{"compound": "FrHBr2", "space_group": "C2/c, no. 15", "method": "r2SCAN+rVV10", "per-atom electron population of the occupied H(1s) states": 0.6, "hydrogen 1s band centre (filled states only, valence band top at zero) [eV]": -4.36, "per-atom electron population of the occupied Br(4p) states": 5.5, "bromine 4p band centre (filled states only, valence band top at zero) [eV]": -0.72}
{"compound": "AuGa5Te8", "space_group": "C2, no. 5", "method": "r2SCAN+rVV10", "electron effective mass for density of states calculations [m0]": 0.17, "effective density of states for electrons at T = 300 K [per cm³]": 1.7e+18, "energy separation to the next conduction band [eV]": 0.80, "effective mass of a hole (m*_h) [m0]": 0.50, "density of states effective mass of holes [m0]": 0.87, "300 K effective density of valence-band states N_V [per cm³]": 2e+19}
{"compound": "alpha-titanium", "system": "strained +3.6% in shear between [0001] and [11-20]", "observed": "unstrained Ti (P63/mmc): band gap 0 eV (a metal, no gap)", "method": "WC", "theoretical band gap E_g [eV]": 0.0}
{"compound": "RbIBr2", "space_group": "P63/mmc", "method": "r2SCAN+rVV10 shifted to the HSE06 gap", "n(E ⊥ c) at 589 nm": 1.53, "refractive index for 589 nm light polarised parallel to the c-axis": 2.37}
{"compound": "Li2Mg2PdCuSn2", "space_group": "P-4m2, no. 115", "method": "r2SCAN", "per-atom electron population of the occupied Sn(5p) states": 3.9, "DOS-weighted average of E − E_F over occupied Sn 5p states [eV]": -3.01}
{"compound": "Ca2FeTeO6", "space_group": "P-1, no. 2", "method": "r2SCAN+U", "theoretical band gap E_g [eV]": 1.8}
{"compound": "Sr2Nb2O7", "space_group": "Cmc21", "system": "electrons", "method": "r2SCAN + SOC", "peak relaxation-time-normalized power factor at 300 K with S at least 100 μV K⁻¹ in absolute value [×10¹⁰ W/(m K² s)]": 4.8}
{"compound": "PbBi2O6", "space_group": "P-31m, no. 162", "method": "WC", "formation energy per atom [eV/atom]": -0.9}
{"compound": "Sr2AsBr", "space_group": "R-3m", "method": "r2SCAN", "minimum optical phonon frequency ω_min at the Γ point (imaginary modes negative) [cm⁻¹]": 65.31, "⟨ε_∞⟩": 5.093, "long-wavelength index of refraction (isotropic average)": 2.257}
{"compound": "CaLa5In4", "space_group": "P4/mmm, no. 123", "method": "r2SCAN", "ρλ product along the least favorable axis [×10⁻¹⁶ Ω m²]": 136}
{"compound": "MnGa2Se4 (manganese selenogallate)", "space_group": "I-42m, no. 121", "system": "at 300 kelvin", "method": "r2SCAN", "cutoff frequency for 50% of the phonon heat transport [cm⁻¹]": 39, "cutoff frequency for 90% of the phonon heat transport [cm⁻¹]": 87}
{"compound": "baddeleyite-type hafnium dioxide", "system": "Ca substitutional on Hf complexed with a Lu substitutional on Hf", "method": "HSE06", "remark": "the host may rearrange around Ca_Hf–Lu_Hf(0); the host may rearrange around Ca_Hf–Lu_Hf(-1)", "(0/-) thermodynamic transition level above the valence band edge [eV]": 0.85, "(0/-) thermodynamic transition level below the conduction band edge [eV]": 4.84}
{"compound": "K3U2Se6", "space_group": "R-3c, no. 167", "method": "r2SCAN+rVV10", "shear modulus μ [GPa]": 14, "Young's modulus [GPa]": 35}
{"compound": "Mo4Cr5", "space_group": "I4/mmm", "system": "(110) surface, 6.3 Å film", "method": "r2SCAN", "work function φ [eV]": 4.8}
{"compound": "Cs3SrPb2F9", "space_group": "P-3m1, no. 164", "method": "HSE06", "theoretical minimum direct band gap [eV]": 5.35, "theoretical energy gap including spin-orbit interaction [eV]": 4.34, "theoretical minimum direct band gap with spin-orbit coupling [eV]": 4.40}
{"compound": "Y3AgZn2", "space_group": "P4/mmm", "method": "HSE06", "formation energy per atom [eV/atom]": -0.4}
{"compound": "Ni6RuPt", "space_group": "P4/mmm, no. 123", "method": "r2SCAN", "cell volume per atom [Å³/atom]": 12}
{"compound": "CrPSe3", "space_group": "P2_1/m, no. 11", "observed": "CrPSe3 (C2/m): ordered moment 3.2 μB (for Cr, 25 K, neutron powder diffraction)", "method": "r2SCAN+rVV10", "local magnetic moment on Cr [μB]": 2.86}
{"compound": "LaAs2P", "space_group": "Pm, no. 6", "method": "HSE06 + SOC", "thermopower S (undoped, T = 300 K) [uV/K]": 23, "thermopower S (undoped, T = 600 K) [uV/K]": 5, "thermopower S (undoped, T = 900 K) [uV/K]": -16}
{"compound": "CsCoF3", "space_group": "C2/m, no. 12", "method": "r2SCAN+U", "mean net atomic charge of Cs from Bader analysis [e]": 0.92, "mean net atomic charge of Co from Bader analysis [e]": 1.52, "mean net atomic charge of F from Bader analysis [e]": -0.81}
{"compound": "NaIn2Br3", "space_group": "Immm, no. 71", "system": "Immm-ordered", "method": "HSE06", "cell volume per atom [Å³/atom]": 34}
{"compound": "P-4m2 Si3Ge(112) [diamond structure (110)] on Cmcm Sr2Ta2O7(010)", "method": "r2SCAN+rVV10 with HSE06 band edges", "E_v(Si3Ge) - E_v(Sr2Ta2O7) [eV]": 3.68, "E_c(Si3Ge) - E_c(Sr2Ta2O7) [eV]": 0.149}
{"compound": "Sc3O3N", "space_group": "P2_1/m, no. 11", "method": "r2SCAN", "second-order elastic constant C11 [GPa]": 393, "second-order elastic constant C12 [GPa]": 82.2, "second-order elastic constant C13 [GPa]": 88.0, "second-order elastic constant C22 [GPa]": 400, "second-order elastic constant C23 [GPa]": 131, "second-order elastic constant C33 [GPa]": 304}
{"compound": "AgRh2F11", "space_group": "I4/mcm, no. 140", "method": "r2SCAN", "saturation magnetization [T]": 0.23, "spin polarisation at the Fermi level [%]": -100}